DFT results

[r2SCAN] rocksalt InN (remark: without LO-TO splitting): highest phonon wavenumber at q = 0 (without LO–TO splitting) = 284 cm^-1; vs experimental value: InN (F-43m): highest zone-centre phonon = 457 cm⁻¹ (film, Raman scattering)
[HISS] ZnSiN2 (I-42d), -2% biaxial strain in the (110) plane (remark: without LO-TO splitting): highest phonon wavenumber at q = 0 (without LO–TO splitting) = 959 cm^-1
[r2SCAN] wurtzite CdO, +1% axial strain in the [11̄00] direction (remark: without LO-TO splitting): highest phonon wavenumber at q = 0 (without LO–TO splitting) = 433 cm^-1; vs experimental value: unstrained CdO (rocksalt, Fm-3m): highest zone-centre phonon = 262 cm⁻¹ (infrared measurements)
[HISS] rocksalt ZrN (#225), under +4.5% shear between [001] and [110] (remark: without LO-TO splitting): highest phonon wavenumber at q = 0 (without LO–TO splitting) = 529 cm^-1
[HSEsol] cubic Na₃SbSe₄ (remark: without LO-TO splitting): highest phonon wavenumber at q = 0 (without LO–TO splitting) = 264 cm^-1
[r2SCAN] Ca₃YRhO₆ (#167) (remark: without LO-TO splitting): highest phonon wavenumber at q = 0 (without LO–TO splitting) = 611 cm^-1
[PBEsol] TaVSi (#129) (remark: without LO-TO splitting): highest phonon wavenumber at q = 0 (without LO–TO splitting) = 429 cm^-1
[PET-OMat-S (machine-learned potential)] SrY₄Te₅ (#166) (remark: without LO-TO splitting): highest phonon wavenumber at q = 0 (without LO–TO splitting) = 167 cm^-1
[r2SCAN+rVV10] black P (remark: without LO-TO splitting): highest phonon wavenumber at q = 0 (without LO–TO splitting) = 477 cm^-1; vs experimental value: highest zone-centre phonon = 467 cm⁻¹ (orthorhombic A17 black phosphorus, Raman)
[r2SCAN] La2SiO5 (C2/c) (remark: without LO-TO splitting): highest phonon wavenumber at q = 0 (without LO–TO splitting) = 960 cm^-1
[MACE-MPA-0 (machine-learned potential)] YTaN₂ (#194) (remark: without LO-TO splitting): highest phonon wavenumber at q = 0 (without LO–TO splitting) = 591 cm^-1
[r2SCAN+U] CaFeTeO₆ (#163) (remark: Force constants that were fitted to randomly displaced supercells do give a clearly imaginary mode, which these waves may have missed; without LO-TO splitting): highest phonon wavenumber at q = 0 (without LO–TO splitting) = 725 cm^-1
[PET-OMAD-S (machine-learned potential)] Ba₂TiTaO₆ (#225) (remark: without LO-TO splitting): highest phonon wavenumber at q = 0 (without LO–TO splitting) = 746 cm^-1
[r2SCAN] Au4SnP10 (R3m) (remark: without LO-TO splitting): highest phonon wavenumber at q = 0 (without LO–TO splitting) = 483 cm^-1
[PET-MAD-S 1.6 (machine-learned potential)] Y2ZnSi2 (Immm) (remark: without LO-TO splitting): highest phonon wavenumber at q = 0 (without LO–TO splitting) = 324 cm^-1
[HSE06] La₂PtAuGa₄Al₈ (#139) (remark: without LO-TO splitting): highest phonon wavenumber at q = 0 (without LO–TO splitting) = 363 cm^-1